Simulation summary

- Rb2Pd3S4 (space group Fmmm), electrons: r2SCAN with spin–orbit coupling (remark: The undoped crystal's own electrons and holes change the coefficient by 10 μV/K or more up to 10¹⁸ per cm³ at 900 K, and the second set's often at heavier doping and lower temperature too. Those values hang on the gap, and on giving electrons and holes the same relaxation time. r2SCAN usually makes a gap too narrow. HSE06 gives these bands a gap of 2.20 eV) thermopower S with 1e+18 carriers/cm³ at 600 K -715 μV/K, thermopower S with 1e+19 carriers/cm³ at 600 K -516 μV/K, thermopower S with 1e+20 carriers/cm³ at 600 K -320 μV/K, thermopower S with 1e+21 carriers/cm³ at 600 K -131 μV/K
- Cu2SiSe3 (space group Cmc2_1, no. 36), evaluated at temperature T = 600 K: r2SCAN κ_lat (a axis) 1.9 W/(m K), κ_ph ∥ b 1.8 W/(m K), lattice part of the thermal conductivity along c 2.1 W/(m K)
- Mg4Al3GaAs4O4 (space group P1): PBEsol (remark: without LO-TO splitting) maximum zone-center phonon frequency (no LO-TO splitting) 591 cm^-1
- Hf2Ti2N3 (space group C2/m, no. 12), (31-1) slab: r2SCAN (remark: on (31−1), next to Hf and Ti) adsorption energy ΔE_ads of NH3 dissociated into neighboring fragments, calculated with r2SCAN -1.98 eV
- Cu3TaTe3Se (space group R3m, no. 160): r2SCAN+rVV10 one-dimensional r.m.s. amplitude of vibration of copper atoms at 0 K 0.049 Å, one-dimensional r.m.s. amplitude of vibration of tantalum atoms at 0 K 0.031 Å, one-dimensional r.m.s. amplitude of vibration of tellurium atoms at 0 K 0.038 Å, one-dimensional r.m.s. amplitude of vibration of selenium atoms at 0 K 0.042 Å
- Ca2FeRh2 (space group Immm, no. 71): r2SCAN bulk elastic modulus 85 GPa
- Rb2PdH6 (space group Fm-3m, no. 225), uniaxial ε_[110] = +1.6%, ε_⊥ = 0: HSE06+BSE excitation energy of the lowest-lying bright excitonic state 3.830 eV, real part of the complex refractive index at 589 nm with excitonic effects 1.965
- (O2)Al2F7 (space group P-1, no. 2): r2SCAN+rVV10 ΔH_f -2.86 eV per atom
- NbTe2 (space group P-6m2): HSE06+D3(BJ) atomic volume 24.0 Å^3/atom; vs experiment: NbTe2 (C2/m): volume 26.20 Å³/atom (diffraction)
- Sc2O2S (space group P6_3/mmc, no. 194), O vacancy: r2SCAN with HSE06 band edges (remark: further charges may be stable) zero-phonon transition energy for electron capture by the q = +2 defect 1.66 eV, structural relaxation energy after a defect of charge +2 captures an electron 0.55 eV, mean phonon energy ħω for electron capture at q = +2 47 meV, lower-bound Huang-Rhys factor for capture of an electron by the defect with charge +2 11.9, classical activation energy for non-radiative electron capture by a centre of charge +2 0.55 eV, luminescence band maximum for radiative capture of an electron by the defect with charge +2 1.11 eV
- Ni9Ga2Te (space group P4/mmm, no. 123): r2SCAN Ni 3d orbital occupancy per atom 8.9, barycentre of the filled part of the Ni 3d band referenced to the Fermi energy -2.01 eV, Ga 4s orbital occupancy per atom 1.3, barycentre of the filled part of the Ga 4s band referenced to the Fermi energy -7.53 eV, Ga 4p orbital occupancy per atom 2.5, barycentre of the filled part of the Ga 4p band referenced to the Fermi energy -4.37 eV
- CoSF (space group P2/m, no. 10), evaluated at temperature T = 600 K: r2SCAN 50% quantile of the κ_L-weighted phonon frequency distribution 90 cm^-1, 90% quantile of the κ_L-weighted phonon frequency distribution 211 cm^-1
- Cd2SnGeAs4 (space group I-4), electrons: r2SCAN with spin–orbit coupling (remark: The undoped crystal's own electrons and holes change the coefficient by 10 μV/K or more up to 10¹⁸ per cm³ at 600 K and up to 10¹⁸ at 900 K, and the second set's often at heavier doping and lower temperature too. Those values hang on the gap, and on giving electrons and holes the same relaxation time. r2SCAN usually makes a gap too narrow. HSE06 gives these bands a gap of 0.39 eV) thermopower S with 1e+18 carriers/cm³ at 900 K -75 μV/K, thermopower S with 1e+19 carriers/cm³ at 900 K -94 μV/K
- La0.5Bi0.5VO4 (space group I41/amd), random alloy: HSE06 calculated energy gap 4.40 eV
- C22H28K2O14 (space group P-1, no. 2): r2SCAN+rVV10 elastic stiffness constant C24 -2.7 GPa, elastic stiffness constant C25 2.0 GPa, elastic stiffness constant C26 -9.1 GPa, elastic stiffness constant C34 2.8 GPa, elastic stiffness constant C35 -0.9 GPa, elastic stiffness constant C36 -3.8 GPa
- Ba3LaZnWReO12 (space group R3m, no. 160): r2SCAN atomic volume 13.5 Å^3/atom
- La2Mg4IrPt (space group Amm2, no. 38): r2SCAN minimum Mg–Ir interatomic distance 2.76 Å, minimum Mg–Pt interatomic distance 2.78 Å, minimum La–Pt interatomic distance 3.00 Å, minimum La–Ir interatomic distance 3.02 Å
- Bi6WO12 (space group R-3, no. 148), small electron polaron: r2SCAN+rVV10 stabilisation energy of the self-trapped state 0.23 eV, energy level below the conduction band minimum 0.80 eV, strain energy of the distorted lattice 0.57 eV
- Rb2NaCo(CN)6 (space group P2_1/c, no. 14): r2SCAN electron effective mass for density of states calculations 19 m0, 300 K effective density of conduction-band states N_C 2e+21 cm⁻³, energy separation between the two lowest conduction bands 0.00 eV, effective mass of a hole (m*_h) 15 m0, hole DOS effective mass 15 m0, effective density of states in the valence band at 300 K 1.5e+21 cm⁻³
- C6H8O4Zn (space group P2/c, no. 13): HSE06 calculated minimum vertical gap between the valence and conduction bands 6.96 eV, calculated band gap with SOC 6.87 eV
- C12H12CdN4O5S (space group P-1): r2SCAN+rVV10 elastic stiffness constant C11 18.3 GPa, elastic stiffness constant C12 11.9 GPa, elastic stiffness constant C13 11.0 GPa, elastic stiffness constant C22 55.9 GPa, elastic stiffness constant C23 8.7 GPa, elastic stiffness constant C33 17.5 GPa
- MgGa4 (space group I4/mmm, no. 139): r2SCAN real part of the relative permittivity at 633 nm -5.1, imaginary part of the relative permittivity at 633 nm 49
- AgTe (space group C2/m, no. 12): r2SCAN+rVV10 Ag 4d orbital occupancy per atom 9.8, barycentre of the filled part of the Ag 4d band referenced to the Fermi energy -4.70 eV, Te 5s orbital occupancy per atom 1.9, barycentre of the filled part of the Te 5s band referenced to the Fermi energy -11.72 eV, Te 5p orbital occupancy per atom 4.4, barycentre of the filled part of the Te 5p band referenced to the Fermi energy -3.33 eV
- AcCdCr2O8 (space group I-4m2): r2SCAN+U magnetic moment 0.00 μ_B/atom
- Tl4PaU3S12 (space group Im-3m, no. 229): r2SCAN+rVV10 magnitude of the spin contribution to the uranium magnetic moment in the presence of SOC 1.07 μB
- C14H18Fe (space group P-1, no. 2): r2SCAN+rVV10 saturation magnetic polarisation J_s 0.043 T
- NbMo3As6 (space group Cm, no. 8): r2SCAN a-axis length 13.32 Å, b lattice parameter 3.332 Å, lattice parameter c 9.664 Å
- RbGaAs2O7 (space group P-1, no. 2): r2SCAN Rb 4p orbital occupancy per atom 6.0, occupied Rb 4p band center relative to the valence band maximum -8.15 eV, Ga 4s orbital occupancy per atom 0.5, occupied Ga 4s band center relative to the valence band maximum -6.57 eV, Ga 4p orbital occupancy per atom 0.8, occupied Ga 4p band center relative to the valence band maximum -4.40 eV
- C4H12Cl2FeO4 (space group P2_1/c, no. 14): r2SCAN+rVV10 magnetic moment 0.00 μ_B/atom
- Y2Ir4InSi3 (space group P-4m2, no. 115): r2SCAN calculated energy gap 0.00 eV
- Sc3Ni2Ga (space group P4/mmm): r2SCAN bulk elastic modulus 104 GPa
- Ag2CdO4 (space group I41/a): r2SCAN ΔH_f -0.47 eV per atom